With MS2, we obtain for CaPtAl2 (#160) an average volume per atom of 21 Å³ per atom. With PBEsol, we obtain for R-Nb2O5 (#12) (biaxially strained by -1% in the (010) plane) an average volume per atom of 14 Å³ per atom. In the lab, unstrained Nb2O5 (C2/m) shows a volume of 14.64 Å³/atom (diffraction). With HSE06+D3, we obtain for AgBi7O8Cl8 (P4mm) an average volume per atom of 18 Å³ per atom. With r2SCAN, we obtain for Ni3Si (#194) an average volume per atom of 10 Å³ per atom.